{"compound": "VCoSi", "space_group": "Pnma", "method": "PBEsol", "density of states N(E) averaged over approximately E_F ± 0.4 eV [states/eV per atom]": 0.750}
{"compound": "AsCu2S4Zn", "space_group": "I-42m, #121", "system": "chlorine substituting for sulfur, sublattice concentration 1/16", "method": "HSE06", "remark": "doubtful: the cells may differ in a second way, such as a distortion that only some of them made, so their differences needn't come from the stated change", "density of states N(E) averaged over approximately E_F ± 0.4 eV [states/eV per atom]": 0.132}
{"compound": "UTl3 intermetallic", "space_group": "Pm-3m, #221", "method": "PBEsol+U", "density of states N(E) averaged over approximately E_F ± 0.4 eV [states/eV per atom]": 1.622, "highest spin magnetic moment among all atomic sites [Bohr magnetons]": 2.549, "experiment": "ordered moment 1.6 μB (for U)"}
{"compound": "Fe4CoSn intermetallic", "space_group": "P4/mmm, #123", "method": "LDA", "density of states N(E) averaged over approximately E_F ± 0.4 eV [states/eV per atom]": 1.115, "spin polarisation of the electronic states near the Fermi level [%]": -35.00, "highest spin magnetic moment among all atomic sites [Bohr magnetons]": 2.572}